compound; space group; case; theory; result; expt.
Zr2NbAu; P4/mmm, no. 123; -; DFT (r2SCAN); "unscreened Drude plasma energy 5.14 eV; minimum unscreened plasma energy over polarizations 4.72 eV; energy of the lowest-lying plasmon 10.87 eV; localized surface plasmon resonance quality factor −ε1/ε2 at 633 nm 0.27; solar absorptance at zero transmittance 37 %; daylight transmittance of a 10 nm film 24 %"; -
olivine MgNiSiO4; -; at a temperature of 600 K; r2SCAN+U; "κL,a 3.9 W/mK; b-axis lattice thermal conductivity 5.4 W/mK; κL along c 6.2 W/mK"; -
C10H4Cl5NO2S; P-1, no. 2; -; BEEF-vdW; V/N 16.8 Å3/atom; volume 15.86 Å³/atom (294 K, diffraction)
Sr2LaIr; P3m1, no. 156; -; DFT (r2SCAN); "mean Bader atomic volume of strontium 42.6 Å³; mean Bader atomic volume of lanthanum 37.5 Å³; mean Bader atomic volume of iridium 41.5 Å³"; -
Co5RhIr6; Immm, no. 71; -; DFT (r2SCAN); net magnetization 0.00 Bohr magnetons per atom; -
WCr; -; film, in (001) orientation,, approx. thickness 12 Å, Mo instead of the outermost W; hybrid DFT (HSE06); calculated bandgap 0.00 eV; -
W0.033Si0.967C; F-43m, no. 216; random-alloy phase; DFT (r2SCAN); "average first-neighbour Si–C interatomic distance 1.89 Å; average first-neighbour W–C interatomic distance 2.03 Å"; -
lithium triniobate (LiNb3O8); P21/c, no. 14; -; DFT (r2SCAN); "rms displacement of O along the a axis at 298 K 0.082 Å; rms displacement u_rms of O along [010] at T = 298 K 0.080 Å; u_rms,∥c(O, 298 K) 0.082 Å"; -
CaCu2Sn; P63/mmc, no. 194; -; DFT (r2SCAN); "lightness (L*) 74; CIE 1976 a* coordinate 7; CIE b* 3; colour coordinate C* (CIELAB) 8"; -
LiSrB3S6; Cc; -; hybrid DFT (HSE06); "high-frequency dielectric constant ε∞ 3.95; refractive index 1.99; Δn 0.353; normal-incidence reflectance below the band gap 0.109; high-frequency polarizability α∞ 27.5 Å³ per formula unit"; -
ScNi8Au3; R3m, no. 160; -; DFT (r2SCAN); "volume magnetization μ0M 0.26 T; spin polarization at EF -51 %"; -
coldwellite (Pd3Ag2S); -; -; DFT (r2SCAN); "Pd-projected mean phonon frequency 106 1/cm; Ag-projected mean phonon frequency 99 1/cm; S-projected mean phonon frequency 319 1/cm"; -
RbMgIn2Cl5; Immm, no. 71; -; r2SCAN+rVV10; "hole effective mass along the c axis 0.40 m_e; mh* (∥ a) 3.6 m_e; b-axis hole effective mass 5.0 m_e"; -
SrMnAgP; P4/nmm, no. 129; -; DFT (r2SCAN); mean imaginary part of the interband dielectric function from 800 to 2500 nm 21; -
In2Ta2NbS6; R32, no. 155; -; DFT (r2SCAN); "absolute value of the nuclear quadrupole coupling constant of tantalum 564 MHz; highest pure quadrupole resonance frequency of tantalum 121 MHz; Nb-site Vzz -3.30 ×10²¹ V/m²; quadrupole asymmetry parameter for niobium 0.00; absolute value of the nuclear quadrupole coupling constant of niobium 25.5 MHz; highest pure quadrupole resonance frequency of niobium 4.25 MHz"; -
YCu2O4; I41/a, no. 88; -; DFT (r2SCAN); "highest phonon frequency ω_max 655 1/cm; arithmetic mean of the phonon frequencies 352 1/cm; Debye temperature θD from the average phonon frequency 675 K; width of the largest phonon bandgap 0 1/cm; zero-point energy correction 65.4 meV atom⁻¹; mass-specific isochoric heat capacity at 298 K 0.482 J/g·K"; -